Computed values

Task: estimate the r2SCAN with HSE06 band edges result for Hf on Ta's site in LiTaF6 in R-3 (remark: further charges may be stable).
Answer: E_ZPL (electron capture, initial charge 0) 4.62 eV, mean phonon energy ħω for electron capture at q = 0 37 meV, Huang–Rhys factor S (lower bound, electron capture, q = 0) 60.3, classical electron capture barrier for charge state 0 0.64 eV and luminescence peak if a centre of charge 0 captures an electron radiatively 2.39 eV

Task: estimate the HSE result for V4O3F9 in No. 1.
Answer: calculated VBM–CBM gap 2.32 eV

Q: What does DFT-LDA give for a (110) film of intermetallic WRh8 (film thickness ~11 Å, {100}-oriented with respect to the parent cubic axes)?
A: The calculated VBM–CBM gap is 0.00 eV.

As measured, NiSi (Pnma) has a formation enthalpy of -0.464 eV/atom (298 K).
Task: estimate the revPBE+D3 result for orthorhombic nickel monosilicide in No. 62.
Answer: formation energy -0.63 eV atom⁻¹

Q: What does r²SCAN give for Ti2MnNiPt2Al2 in P-4m2?
A: The orbital-resolved DOS at EF for Ti 3d (eV⁻¹ per Ti atom) is 0.58, the orbital-resolved DOS at EF for Mn 3d (eV⁻¹ per Mn atom) is 0.27, the orbital-resolved DOS at EF for Ni 3d (eV⁻¹ per Ni atom) is 0.71, the orbital-resolved DOS at EF for Pt 5d (eV⁻¹ per Pt atom) is 0.24 and the orbital-resolved DOS at EF for Al 3p (eV⁻¹ per Al atom) is 0.19.

Q: What does r²SCAN give for the calcium iron iridium germanide Ca2FeIr4Ge3 in No. 115?
A: The formation energy is -0.63 eV atom⁻¹.

Task: estimate the GGA-PBEsol result for a neutral F interstitial defect in MnPbTeO6 in No. 149 (27-atom simulation cell, with respect to the elemental phases) (remark: not the ground state).
Answer: formation energy 0.03 eV

Task: estimate the r2SCAN+rVV10 with HSE06 band edges result for a vanadium substitutional on W in 2H-tungsten ditelluride in No. 194.
Answer: number of unpaired electrons per defect of charge 0 1 and number of unpaired electrons per defect of charge -1 0.00

Task: estimate the r²SCAN result for intermetallic Fe2RhPd3 in No. 65.
Answer: bulk modulus 190 GPa

Task: estimate the r²SCAN result for the zirconium tin nitride Zr2SnN in No. 194.
Answer: electric field gradient Vzz at Zr 2.20 ×10²¹ V/m², ηQ(Zr) 0.00, size of the Zr NMR quadrupolar coupling CQ 9.36 MHz, highest pure quadrupole resonance frequency of zirconium 2.81 MHz, electric field gradient Vzz at Sn -27.3 ×10²¹ V/m² and ηQ(Sn) 0.00

Q: What does r²SCAN give for LiRhCu6 in P-6m2?
A: The electric field gradient Vzz at Li is -0.03 ×10²¹ V/m², the electric field gradient Vzz at Rh is 2.68 ×10²¹ V/m² and the ηQ(Rh) is 0.00.

Q: What does r2SCAN+U+rVV10 give for AgFeO(SeO3) in P1?
A: The formation energy is -0.99 eV atom⁻¹.

Task: estimate the r²SCAN result for Li2PtCl6 in Pnnm.
Answer: closest Pt–Cl contact distance 2.33 Å and closest Li–Cl contact distance 2.48 Å

Task: estimate the r²SCAN result for the Mg-Na pair (Mg_Cu–Na_Cu) in cuprous oxide in No. 224 (remark: the host may rearrange around Mg_Cu–Na_Cu(-1)).
Answer: E(1+/1-) - E_VBM 0.62 eV

In the lab, KO2 (I4/mmm) shows a volume of 18.16 Å³/atom (diffraction).
Q: What does r²SCAN give for KO2 in Immm?
A: The V/N is 16.8 Å³/atom.

Task: estimate the r2SCAN with spin–orbit coupling result for electrons in magnesium tin sulfide Mg2SnS4 in No. 62.
Answer: Seebeck coefficient at 600 K and a carrier concentration of 1e+18 cm⁻³ -659 μV K⁻¹, Seebeck coefficient at 600 K and a carrier concentration of 1e+19 cm⁻³ -461 μV K⁻¹, Seebeck coefficient at 600 K and a carrier concentration of 1e+20 cm⁻³ -266 μV K⁻¹ and Seebeck coefficient at 600 K and a carrier concentration of 1e+21 cm⁻³ -84 μV K⁻¹

Q: What does r²SCAN give for intermetallic Pd4Pt4Ga in No. 139?
A: The shortest Pd–Pd bond length is 2.71 Å, the closest Pd–Ga contact distance is 2.73 Å and the closest Pt–Ga contact distance is 2.75 Å.

Task: estimate the r²SCAN result for intermetallic Sr4PtAg3 in No. 25.
Answer: imaginary dielectric function ε2 (interband only) at 3 eV 5.7 and imaginary dielectric function ε2 (interband only) at 5 eV 2.8

Task: estimate the GGA-PBEsol result for galena (lead sulfide) in No. 225 (uniaxial [110] strain of +0.5%).
Answer: lowest zone-center optical phonon frequency (negative if imaginary) 63.97 cm-1

Q: What does r2SCAN+rVV10 give for Cs3Th2PuSe6 in C2/m?
A: The bare plasma frequency ωpl is 1.76 eV, the square root of the mean-square Fermi velocity is 3.33 ×10⁵ m/s, the λ × ρ0 is 55.6 ×10⁻¹⁶ Ω m², the minimum unscreened plasma frequency is 1.32 eV, the maximum Drude plasma frequency is 1.94 eV and the ρλ product along the best axis is 46.0 ×10⁻¹⁶ Ω m².

Q: What does r2SCAN+rVV10 give for the Fm-3m BaS(100)/F-43m CdS(110) interface?
A: The interface separation energy is 0.48 J m⁻², the shortest interatomic distance across the interface is 2.62 Å and the interface dipole barrier is -1.98 eV.

Task: estimate the r2SCAN+U result for the thallium nickel cobalt oxide TlNiCo3O8 in No. 12.
Answer: average net Bader charge per Tl atom 1.62 e, average net Bader charge per Ni atom 1.48 e, average net Bader charge per Co atom 1.55 e and average net Bader charge per O atom -0.97 e

Q: What does r²SCAN give for Ta4IrMg3 in Pmmm (on the lattice of Ta4IrZn3)?
A: The near-Fermi-level density of states (DOS, window half-width ≈ 0.2 eV) is 0.485 states/eV per atom.

Task: estimate the rev-vdW-DF2 result for the yttrium zinc silicide Y3Zn2Si in No. 123 (in the unit cell of Y3Zn2Ga).
Answer: near-Fermi-level density of states (DOS, window half-width ≈ 0.2 eV) 0.694 states/eV per atom